With r2SCAN+rVV10, we obtain for the (010) surface plane of monoclinic SrCuMnTe3 (P2_1/m, No. 11) (4.1 Å film) (remark: doubtful: the gap is so narrow that the bands may be crossed or inverted) a calculated band gap of 0.13 eV.

Calculations on monoclinic Ca2LaNi4In2 (C2/m, No. 12) with r²SCAN yield a volume of 20.5 Å³ per atom.

With r2SCAN+rVV10, we obtain for elpasolite cesium lithium yttrium chloride (Fm-3m, No. 225) an energy above hull of 0.0 meV/atom, a cohesive energy of 4.08 eV/atom and a density of 3.40 g/cm³. As measured, it has a density of 3.31 g/cm³.

With r²SCAN, we obtain for beta-europium orthosilicate a largest atomic moment of 6.73 μB and a lead of parallel spins over the best other order of 7 meV per magnetic atom. Experimentally, it has an ordered moment of 6.45 μB (for Eu, saturation magnetization per Eu ion).

Calculations on orthorhombic AgAu2Zn (Cmmm, No. 65) with r²SCAN yield a reflectance (450 nm) of 55 %, a reflectance (550 nm) of 75 %, a reflectance (633 nm) of 83 % and a reflectance (650 nm) of 85 %.

With MACE-MPA-0 (machine-learned potential), we obtain for triclinic LiAgMgSiSe3Te (P1, No. 1) a volume of 26.5 Å³ per atom.

Calculations on orthorhombic BaIn2Te4 (Cccm, No. 66) with r2SCAN+rVV10 yield a density of 5.51 g/cm³, an energy above competing phases of -56 meV/atom and a cohesive energy of 3.46 eV/atom.

With r2SCAN+rVV10 with HSE06 band edges, we obtain for cubic GaN(110) with a trigonal IrGe4(10-11) overlayer (remark: this method failed a lab check: a barrier's change between two metals on one substrate) an electron barrier of 0.94 eV and a hole barrier of 2.06 eV.

Calculations on rhombohedral BaAu6Al (R-3m, No. 166) with r²SCAN yield an interband ε2 (3 eV) of 9.0 and an interband ε2 (5 eV) of 4.8.

With DFT-LDA, we obtain for tetragonal O (oxygen) (P4_12_12, No. 92) a largest spin moment on one atom of 0.570 μB.

Calculations on cubic HfZr3BN3 (Pm-3m, No. 221) with r²SCAN (remark: metallic, and in good metals electrons carry most of the heat) yield a bulk over shear modulus of 1.46, a longitudinal sound speed of 7.37 km/s, a transverse sound speed of 4.41 km/s, a mean sound speed of 4.88 km/s, a Debye temperature of 626 K and a minimum lattice thermal conductivity of 1.7 W/(m K).

With r²SCAN, we obtain for tetragonal ZrTi2SnC (P4/mmm, No. 123) an interband ε2 (0.5 eV) of 56, an interband ε2 (0.75 eV) of 39, an interband ε2 (1 eV) of 29, an interband ε2 (1.25 eV) of 22, an interband ε2 (1.5 eV) of 18 and an interband ε2 (2 eV) of 18.

With HSE06+D3(BJ), we obtain for trigonal Sn2TeSe6 (P-31m, No. 162) a calculated band gap of 0.78 eV.

With r2SCAN+rVV10 with HSE06 band edges, we obtain for a hydrogen interstitial in monoclinic Nb2OF8 (P2/c, No. 13) a transition level above valence band (+1/0) of 4.20 eV and a transition level below conduction band (+1/0) of 2.18 eV.

Calculations on triclinic LiTc2Br8 (P1, No. 1) with r2SCAN+rVV10 yield a formation energy of -0.76 eV per atom.

Calculations on the (331) surface of Co2MnSn (Fm-3m) with r²SCAN yield a work function of 4.28 eV.

Calculations on tetragonal Ba7SrW8O32 (I-4, No. 82) with B3LYP yield a volume of 17.2 Å³ per atom.

Calculations on orthorhombic NiGe4As2 (Pnma, No. 62) with HSE yield a calculated band gap of 0.00 eV.

With r2SCAN+U, we obtain for triclinic CuSn(BO3)2 (P-1, No. 2) a sizes of spin moments (with spin-orbit coupling, Cu) of 0.77 μB.

Calculations on tetragonal BaNd2PtO5 (P4/mbm, No. 127) with r²SCAN yield a highest phonon frequency of 717 cm-1, a mean phonon frequency of 268 cm-1, a Debye temperature of the mean phonon frequency of 515 K, a widest phonon gap of 127 cm-1, a zero point energy of 49.9 meV/atom and an isochoric specific heat at 298 K of 0.270 J/(g K).

Calculations on orthorhombic Ag2GeSe2S (Cmc2_1, No. 36) with r2SCAN+SOC (remark: The undoped crystal's own electrons and holes change the coefficient by 10 μV/K or more up to 10¹⁸ per cm³ at 600 K and up to 10¹⁹ at 900 K, and the second set's often at heavier doping and lower temperature too. Those values, of which some even have their sign reversed, hang on the gap, and on giving electrons and holes the same relaxation time. r2SCAN usually makes a gap too narrow. HSE06 gives these bands a gap of 1.05 eV) yield a undoped conductivity over relaxation time (300 K) of 0.00014 ×10¹⁸ per Ω m s, a undoped conductivity over relaxation time (600 K) of 0.039 ×10¹⁸ per Ω m s and a undoped conductivity over relaxation time (900 K) of 0.31 ×10¹⁸ per Ω m s.

With r2SCAN+rVV10 with HSE06 band edges, we obtain for a film of kesterite-type Cu2ZnSnS4(001) on orthorhombic La3TaO7(100) a valence offset (film less substrate) of 1.89 eV and a conduction offset (film less substrate) of -1.71 eV.

With HSE, we obtain for tetragonal Cs2CuAuBr2Cl4 (I4/mmm, No. 139) a calculated band gap of 0.87 eV.

With r²SCAN, we obtain for orthorhombic CsPdH2 (Cmcm, No. 63) a colour CIELAB (L*) of 45, a colour CIELAB (a*) of -1, a colour CIELAB (b*) of -1 and a colour CIELAB (C*) of 1.